Simulation summary

AuCu5Al2 (space group I4/mmm, No. 139) was studied in HSE06, where its computed E_gap equals 0.00 eV. Within an optimally tuned hybrid, MgSc2S4 (space group Fd-3m) is found to have a computed E_gap of 3.26 eV. Experimentally, it has a band gap of 3.0 eV (powder, 300 K, optical). Within HSE06 with spin–orbit coupling, mobile electrons in Ga2SnTe (space group I-42d, No. 122) is found to have a 900 K Seebeck coefficient when doped to 1e+18 carriers per cubic centimeter of -398 μV K⁻¹, a 900 K Seebeck coefficient when doped to 1e+19 carriers per cubic centimeter of -299 μV K⁻¹ and a 900 K Seebeck coefficient when doped to 1e+20 carriers per cubic centimeter of -188 μV K⁻¹. Within HSE06 with spin–orbit coupling, electrons in NH4Be2(BO3)F2 (space group R3) is found to have a 900 K Seebeck coefficient when doped to 1e+18 carriers per cubic centimeter of -566 μV K⁻¹, a 900 K Seebeck coefficient when doped to 1e+19 carriers per cubic centimeter of -368 μV K⁻¹ and a 900 K Seebeck coefficient when doped to 1e+20 carriers per cubic centimeter of -182 μV K⁻¹. Within r2SCAN, BaSr2Re2O9 (space group R-3m, No. 166) is found to have a density of states at the Fermi level with spin-orbit coupling of 0.31 per eV per atom. BaTi2O5 (space group C2, No. 5) was studied in GW (G0W0@r²SCAN), where its computed E_gap equals 4.07 eV. As measured, it has a band gap of 3.4 eV (single crystal, optical absorption edge). LaIrAs (space group P63/mmc, No. 194) was studied in r2SCAN, where its wavelength at the reflectance minimum equals 490 nm and its reflectivity at the dip equals 38 %. LaNiZn (space group P-62m, No. 189) was studied in r2SCAN, where its Ni–Zn nearest-neighbor distance equals 2.53 Å and its La–Ni nearest-neighbor distance equals 2.92 Å. A N atom occupying an O lattice site (N_O) in LaCO (space group C2/m, No. 12) (growth conditions giving the lowest defect formation energy) was studied in r²SCAN with HSE06 band edges, where its ΔH_f (E_F = E_VBM + E_g/2) equals 0.87 eV. Within LDA, BaRu3Cu2 (space group P6/mmm, No. 191) is found to have a formation energy from the elements of 0.42 eV per atom. Mg5Pd6In (space group Immm) was studied in r2SCAN, where its V_zz(In) equals 0.35 ×10²¹ V/m², its EFG asymmetry (In) equals 0.77, its magnitude of e²qQ/h at the In site equals 6.49 MHz and its frequency of the uppermost In NQR line equals 1.03 MHz. Sr2Tc2Si2C (space group C2/m, No. 12) was studied in r2SCAN, where its formation energy from the elements equals -0.44 eV per atom. K2MnTiS4 (space group Fddd, No. 70) was studied in r²SCAN+rVV10, where its Weiss temperature equals 11 K. Within r²SCAN+rVV10, Pm-3m TbMg (110) on R-3 TiNb3O6 (10-11) is found to have a shortest interatomic distance across the interface of 2.21 Å and an interfacial dipole of -0.39 eV. Within r2SCAN, PdGe4 (space group Ccce) is found to have a Pd 4d electron count per atom (filled states) of 9.1, an occupied Pd 4d band center relative to the Fermi level of -4.20 eV, a Ge 4s electron count per atom (filled states) of 1.5, an occupied Ge 4s band center relative to the Fermi level of -8.04 eV, a Ge 4p electron count per atom (filled states) of 2.5 and an occupied Ge 4p band center relative to the Fermi level of -3.72 eV. A nanosheet of NiNb2S6 (space group C2/m, No. 12) (thickness 1 layer) was studied in r²SCAN+rVV10, where its D(E) averaged from about 0.2 eV below to about 0.2 eV above E_F equals 0.163 states/eV per atom.